According to DFT (r2SCAN), triclinic BiS2 (P-1) has a volume of 28 Å³/atom.

At the DFT (r2SCAN) level, Au2Al2SeS3 (Cm) shows a volume of 24 Å³/atom.

At the PET-MAD-S 1.6 (machine-learned potential) level, orthorhombic ZrRhGa (Amm2) shows a volume of 17 Å³/atom.

At the DFT (r2SCAN) level, RbIO2F2 (Pca21) shows a volume of 19 Å³/atom.

According to PET-MAD-S 1.6 (machine-learned potential), orthorhombic Ta3P5 (Cmcm) ((010)-plane biaxial strain: +3%) has a volume of 20 Å³/atom.

According to r2SCAN+rVV10, orthorhombic Cs5TaO4F2 (Amm2) has a volume of 26 Å³/atom.

According to r2SCAN+rVV10, orthorhombic BiZr4Te3 (Pmmn) has a volume of 26 Å³/atom.

According to MACE-MPA-0 (machine-learned potential), ScZrP2 (R-3m) has a volume of 18 Å³/atom.

According to MACE-MPA-0 (machine-learned potential), tetragonal SrCaTe4 (P4/nbm) has a volume of 34 Å³/atom.

According to DFT (PBEsol), orthorhombic BaSnZnSb2 (Cmc21) (under an applied pressure of 3 GPa) has a volume of 28 Å³/atom.

At the r2SCAN+rVV10 level, monoclinic CsTl2InCl4 (P2/m) shows a volume of 34 Å³/atom.

At the Stillinger-Weber (force field) level, rhombohedral Hg7Se6Te (R3m) shows a volume of 29 Å³/atom.

According to SCAN, chalcopyrite MgSiAs2 (I-42d) (-3% biaxial strain in the (100) plane) has a volume of 23 Å³/atom.

According to hybrid DFT (HSE06), monoclinic Sb3BO6 (P21) has a volume of 22 Å³/atom.

According to DFT (PBEsol), rhombohedral Ag3VS3Te (R3m) has a volume of 26 Å³/atom.

At the DFT (PBEsol) level, cubic RuCuZn2 (Fm-3m) shows a volume of 13 Å³/atom.

According to DFT (PBEsol), monoclinic Cu2HgTiSe2Te2 (C2) has a volume of 25 Å³/atom.

At the DFT (r2SCAN) level, tetragonal FePt2Cd (P4/mmm) shows a volume of 16 Å³/atom.

At the DFT (r2SCAN) level, orthorhombic Hf3ZrO6 (Cmm2) shows a volume of 11 Å³/atom.

Measurements on HBr (Cmc21) find a volume of 23.36 Å³/atom (diffraction). According to rev-vdW-DF2, hexagonal HBr (P63/mmc) has a volume of 18 Å³/atom.

As measured, BaAg2Sn2 (I4/mmm) has a volume of 26.26 Å³/atom (diffraction). At the DFT (r2SCAN) level, tetragonal BaAg2Sn2 (I4/mmm) shows a volume of 27 Å³/atom.

At the r2SCAN+rVV10 level, monoclinic K2CeDySe4 (P2/m) shows a volume of 30 Å³/atom.

According to DFT (PBEsol), hexagonal Sc2AuSi3 (P-6m2) has a volume of 17 Å³/atom.

According to DFT (r2SCAN), rhombohedral Ti2CrN (R3m) has a volume of 13 Å³/atom.